Calculated properties

r2SCAN meta-GGA predicts that orthorhombic TaIrBe (space group Pnma) has a net moment of 0.0 μB/atom.
r2SCAN meta-GGA predicts that alpha-quartz germanium(IV) oxide has a net moment of 0.0 μB/atom.
r2SCAN meta-GGA gives orthorhombic Ni2Si5P7 (space group Imm2) a net moment of 0.0 μB/atom.
r2SCAN meta-GGA predicts that Ca3AuRuO6 (space group R-3c) has a net moment of 0.0 μB/atom.
r2SCAN meta-GGA predicts that CaI2 (space group P42/m) has a net moment of 0.0 μB/atom.
GGA-PBE predicts that orthorhombic Ni5Al3 (space group Cmmm) has a net moment of 0.0 μB/atom.
r2SCAN+rVV10 gives triclinic MgNbC2O5 (space group P-1) a net moment of 0.0 μB/atom.
r2SCAN meta-GGA gives tetragonal Ba2ScHO3 (space group I4mm) a net moment of 0.0 μB/atom.
r2SCAN meta-GGA gives orthorhombic CaPtIn4 (space group Cmcm) a net moment of 0.0 μB/atom.
r2SCAN meta-GGA gives AgTi6S12 (space group C2/m) a net moment of 0.0 μB/atom.
r2SCAN+rVV10 predicts that tetragonal KSi2BO6 (space group I4_1/a) has a net moment of 0.0 μB/atom.
r2SCAN meta-GGA predicts that cubic Li3HgN (space group Pm-3m) has a net moment of 0.0 μB/atom.
r2SCAN meta-GGA gives rhombohedral NiCrF6 (space group R-3) a net moment of 0.0 μB/atom.
r2SCAN meta-GGA predicts that rhombohedral platinum(VI) fluoride (space group R-3) has a net moment of 0.3 μB/atom.
r2SCAN meta-GGA predicts that LaAcGa2O6 (space group R32) has a net moment of 0.0 μB/atom.
r2SCAN meta-GGA gives trigonal Li2Y2Cu2P3 (space group P-3m1) a net moment of 0.0 μB/atom.
r2SCAN meta-GGA predicts that tetragonal lithium manganese(III,IV) oxide (space group I4_1/amd) has a net moment of 1.0 μB/atom.
HSE06 hybrid DFT gives orthorhombic hafnium(IV) oxide (space group Pca2_1) a net moment of 0.0 μB/atom.
r2SCAN meta-GGA predicts that V2WB2P2 (space group P63/mmc) has a net moment of 0.0 μB/atom.
r2SCAN+rVV10 predicts that monoclinic Lu2AgCuTe4 (space group P2/m) has a net moment of 0.0 μB/atom.
r2SCAN meta-GGA gives alpha-MnAs (space group P63/mmc) a net moment of 1.8 μB/atom. Experimentally, MnAs (P63/mmc) has a saturation moment per atom of 1.7 μB (hexagonal NiAs-type, single crystal, 0 K, magnetization).
r2SCAN meta-GGA predicts that tetragonal Rb6Cr5S8 (space group I4mm) (remark: the magnetic order is undecided) has a net moment of 0.2 μB/atom.
GGA-PBEsol predicts that rhombohedral La2RuOs3 (space group R-3m) has a net moment of 0.0 μB/atom.
r2SCAN meta-GGA predicts that tetragonal Rb3TiCl2F4 (space group P4/mmm) has a net moment of 0.0 μB/atom.
r2SCAN+rVV10 predicts that rhombohedral Cu3ZnS8 (space group R-3) has a net moment of 0.0 μB/atom.
GGA-PBE gives DyPtIn (space group P-62m) (remark: 4f moments left out) a net moment of 0.0 μB/atom.
HSE06 hybrid DFT predicts that orthorhombic CsAuTe2 (space group Cmcm) has a net moment of 0.0 μB/atom.
r2SCAN+rVV10 gives BeCO3 (space group Ama2) a net moment of 0.0 μB/atom.
r2SCAN meta-GGA predicts that orthorhombic Ba2CdS3 (space group Pnma) has a net moment of 0.0 μB/atom.
r2SCAN meta-GGA gives tetragonal Rh2FeIn (space group P4/mmm) a net moment of 0.0 μB/atom.
r2SCAN meta-GGA gives hexagonal GdPd2Al3 (space group P6/mmm) a net moment of 0.0 μB/atom.
vdW-DF-cx predicts that 3R-copper indium oxide has a net moment of 0.0 μB/atom.